First-principles data

* UIrGe (Pnma): r²SCAN largest atom-resolved magnetic moment 1.94 Bohr magnetons, saturation magnetisation μ_0M_s 0.00 T, abs(P(EF)) 0.00 %, FM stabilisation energy against the most favourable competing order -48 meV per magnetic atom [expt.: ordered moment = 0.36 μB (orthorhombic TiNiSi-type, antiferromagnetic, for U, neutron diffraction)]
* Ba4RhAuZn2 (P-6m2): r²SCAN a-axis resistivity at 300 K 73 uOhm cm, c-axis resistivity at 300 K 67 uOhm cm